First-principles data

[GGA-PBEsol] Cu2Pt3 (P-3m1): density of states within about 0.2 eV of the Fermi level = 1.435 states/eV per atom, elastic constant C11 = 251.6 GPa, elastic constant C12 = 226.7 GPa, elastic constant C13 = 141.0 GPa, elastic constant C33 = 345.8 GPa, elastic constant C44 = 37.58 GPa
[r²SCAN] Re2NbZr (P4/mmm, No. 123), [100]–[001] shear strain: +3.38%: mean distance to the nearest neighbour = 2.755 Å, shortest distance from Zr to its first shell of neighbours = 2.817 Å, longest distance from Zr to its first shell of neighbours = 2.881 Å
[r²SCAN] Ga8CoSc2 (P4/mmm, No. 123): volume = 16.1 Å³ per atom
[r2SCAN+U shifted to the HSE06 gap] MnMgNa2O4 (P2/m, No. 10): refractive index at 589 nm (at 39° from c) = 1.94, refractive index at 589 nm (along b) = 2.14, refractive index at 589 nm (at 21° from a) = 2.18
[r²SCAN] InLa5S8 (I-4, No. 82): static dielectric constant = 29.2
[r²SCAN] Zr2NiSi (P21/m): elastic constant (C46) = -4.5 GPa
[vdW-DF-cx] 2H-NbSe2 (P63/mmc), +4.5% shear strain between [1-100] and [0001]: lowest optical phonon at the zone centre (negative if imaginary) = 22.30 cm⁻¹
[r2SCAN+U] NiBi2O6 (P42/mnm, No. 136): Curie Weiss temperature = -36 K
[SevenNet-l3i5 (machine-learned potential)] rock salt indium nitride: volume = 13.1 Å³ per atom; vs measured: InN (P63mc): volume 15.39 Å³/atom (diffraction)
[N12] Ti2ZrHfN4 (I4/mmm, No. 139): density of states within about 0.2 eV of the Fermi level = 0.414 states/eV per atom
[r²SCAN] Cu4Zr3Ge2 (P-62m, No. 189): theoretical band gap = 0.00 eV
[rVV10] PSe2 (R-3m, No. 166): volume = 22.3 Å³ per atom